DFT results

Na2Pd3 in C2/m, #12 by PBEsol+DMFT → Sommerfeld coefficient γ 4.985 mJ/(mol K²)
Ti3TaN in Pm-3m, #221, lattice fixed to that of Hf3TaN by PBEsol+DMFT → Sommerfeld coefficient γ 9.065 mJ/(mol K²)
Mo2Au in I4/mmm, #139, lattice fixed to that of Ta2Au by PBEsol+DMFT → Sommerfeld coefficient γ 7.887 mJ/(mol K²)
WNbSi3C5 in P3m1, #156 by PBEsol+DMFT → Sommerfeld coefficient γ 5.46 mJ/(mol K²)
Sc3CoCu2 in P4/mmm, #123, lattice fixed to that of Sc3CoAu2 by PBEsol+DMFT → Sommerfeld coefficient γ 17.022 mJ/(mol K²)
Ti2Ta2C3 in C2/m, #12 by PBEsol+DMFT → Sommerfeld coefficient γ 4.480 mJ/(mol K²)
Ta2MoFe(110) in Fm-3m, #225, 4.4 Å thick by PBEsol+DMFT → Sommerfeld coefficient γ 12.008 mJ/(mol K²)
RuO2 in P42/mnm, -2.25% biaxial strain in the (001) plane, other dimensions held by PBEsol+DMFT → Sommerfeld coefficient γ 10.587 mJ/(mol K²) [measured: RuO2 (P42/mnm): Sommerfeld coefficient 5.13 mJ/(mol K²) (from 1.1 to 10 K, from the heat capacity, on a single crystal)]